Crystal & Symmetry & System & lab value & Theory & Remark & Result \\
\hline
δ-Al3Ni2 & P-3m1 & at 2 GPa & Al3Ni2 (P-3m1) at ambient pressure: a = 4.036, c = 4.9 Å, density = 4.9 g/cm³ & DFT-PBEsol & - & unit-cell edge length a 3.979 Å; c 4.851 Å; calculated density 4.951 g/cm^3; average nearest-neighbor distance 2.409 Å; d$_{min}$(Ni–first shell) 2.404 Å; first-shell Ni bond distance (max.) 2.698 Å \\
YHBr & R-3m & - & - & r2SCAN+rVV10 & - & mean atomic volume 20 Å³/atom \\
H3 Lu3 Se1 Te2 & P3m1 & - & - & vdW-DF-cx & - & formation energy per atom -1.2 eV/atom \\
TiWGe2 & P4mm & - & - & DFT (r2SCAN) & - & ρ$_{0λ}$ averaged over transport directions 11.76 10⁻¹⁶ Ω m²; ab-plane ρ × λ 9.095 10⁻¹⁶ Ω m²; ν$_H$ 0.271; longitudinal acoustic velocity (polycrystalline average) 5.363 km/s; polycrystalline transverse sound velocity 3.005 km/s; elastic Debye temperature θ$_D$ 399.2 K \\
As1 P1 Ru1 & P2$_1$/c & - & - & r2SCAN, of the electrons alone, at long wavelengths & - & Δn 0.604; optical index n 4.310 \\
B2 Re1 Ta2 & P4/mbm & ISPIN = 1 & - & DFT-PBE & - & formation energy per atom -0.7 eV/atom \\
ordered Hf$_{0.5}$Zr$_{0.5}$B$_4$ & Amm2 & - & - & DFT (r2SCAN) & - & mean atomic volume 9 Å³/atom \\
Br4 Hg1 Sr1 & I4$_1$/a & - & - & the RPA on the volume (on PBEsol's orbitals) & - & equilibrium volume V$_0$ within the random phase approximation (RPA) 31.59 Å³/atom \\
Ag1 Au1 S1 & Cmme & - & - & a learned potential, harmonic, on a structure that the potential relaxed and DFT didn't & - & lowest Γ-point optical phonon frequency from a machine-learned potential (negative if imaginary) 24 cm⁻¹; maximum phonon frequency at Γ from a machine-learned interatomic potential (no NAC) 345 cm⁻¹; lowest cell-doubling zone-boundary phonon frequency (MLIP, imaginary modes shown as negative) -14 cm⁻¹; frequency of the most unstable phonon mode with a machine-learned interatomic potential (negative, or 0 if all modes are stable) -14 cm⁻¹; MLIP maximum phonon frequency 355 cm⁻¹ \\
SrCdAl & Imma & wavelength: 300, thickness: 10 & - & PBE, from the optical spectrum & - & free-carrier plasma frequency ω$_p$ 4.80 eV \\
Fe4 Ge4 Sc3 & Immm & - & - & DFT (r2SCAN) & - & formation energy per atom -0.5 eV/atom \\
Al1 B1 N1 P1 & P3m1 & - & - & DFT-PBEsol & - & frequency of the lowest Γ-point optical mode (negative values denote imaginary frequencies) 177.7 cm⁻¹; direction-averaged lattice contribution to the thermal conductivity at 300 K 193.2 W m⁻¹ K⁻¹; phonon thermal conductivity κ$_{ph}$ in the plane normal to c at 300 K 229.2 W m⁻¹ K⁻¹; phonon thermal conductivity along the c-axis at 300 K 121.3 W m⁻¹ K⁻¹; isotropic average of the lattice thermal conductivity tensor at 300 K in the absence of isotopic disorder 197.6 W m⁻¹ K⁻¹ \\
PaUPt2 & F-43m & - & - & DFT (r2SCAN) & - & net magnetization 0.8 Bohr magnetons per atom \\
Na3TaS4 & P-43n & - & - & r2SCAN+rVV10 & - & calculated density 3.06 g/cm^3; ΔE vs. competing phases 71 meV per atom; cohesive energy 4.27 eV/atom \\
BaZnSbH & P3m1 & - & - & hybrid DFT (HSE06) & - & computed bandgap energy 1.7 eV \\
Be7 F1 Nb1 O9 & C2 & - & - & hybrid DFT (HSE06) & - & computed bandgap energy 3.6 eV \\
Br3 Fe2 N1 & Immm & - & - & r2SCAN+U+rVV10 & - & mean atomic volume 25 Å³/atom \\
B6 Sc1 Zr2 & R$\bar{3}$m & - & - & DFT (LDA) & - & longitudinal acoustic velocity (polycrystalline average) 10.15 km/s; polycrystalline transverse sound velocity 6.622 km/s; elastic Debye temperature θ$_D$ 1010 K \\
Li2 Se3 Sn1 & Cc & - & - & DFT (r2SCAN) & - & high-frequency dielectric constant ε$_∞$ (r2SCAN) 5.20 \\
Li2 S8 Zr5 & C2/m & - & - & DFT (r2SCAN) & - & calculated density 4.35 g/cm^3; ΔE vs. competing phases 36 meV per atom; cohesive energy 5.46 eV/atom; DOS at E$_F$ 0.41 per eV per atom \\
Ca4FeO5 & R-3m & - & - & r2SCAN+U & the magnetic order is undecided & energy advantage of parallel spin alignment over the best alternative arrangement 0.0 meV per magnetic atom \\
Rb2Fe4Se3S3 & Pm & - & - & r2SCAN+rVV10 & - & largest site-resolved magnetic moment 3.12 Bohr magnetons; magnetization 0.00 T; energy advantage of parallel spin alignment over the best alternative arrangement -542 meV per magnetic atom \\
I1 In1 S3 Ta1 & Pc & - & - & r2SCAN+rVV10 & the magnetic order is undecided & net magnetization 0.1 Bohr magnetons per atom \\
Cr3 F12 Li4 & P$\bar{1}$ & - & - & r2SCAN+U & the magnetic order is undecided & net magnetization 0.5 Bohr magnetons per atom \\
Li14MgO8 & Imm2 & - & - & DFT (r2SCAN) & - & mean atomic volume 8 Å³/atom \\
Cs2CdPbBr6 & P4/mmm & 1 + 1 superlattice & - & PET-OMAD-S (machine-learned potential) & - & K$_0$ 23 GPa \\
Pt1 Rb2 S2 & Immm & - & - & HSE06@PBE & - & computed bandgap energy 2.4 eV \\
zinc blende Si$_{0.5}$Ge$_{0.5}$ & - & under biaxial strain of -1% in the (001) plane & - & DFT-PBEsol & - & effective mass of electrons 0.26 m0 \\
rock-salt CsCl & Fm-3m & - & volume = 43.24 Å³/atom (diffraction) & DFT-PBEsol & - & mean atomic volume 41 Å³/atom \\
Co1 K8 La1 & P$\bar{3}$m1 & - & - & DFT (r2SCAN) & - & largest site-resolved magnetic moment 1.81 Bohr magnetons; magnetization 0.03 T; absolute DOS spin polarization at E$_F$ 10 % \\
niobium tin carbide MAX phase & - & - & density = 8.4 g/cm³ (theoretical density from lattice parameters) & DFT (r2SCAN) & - & calculated density 8.25 g/cm^3; ΔE vs. competing phases -32 meV per atom; DOS at E$_F$ 0.40 per eV per atom \\
Co1 In8 Y2 & P4/mmm & - & band gap = 0 eV (a metal, no gap) & DFT (r2SCAN) & - & computed bandgap energy 0.0 eV \\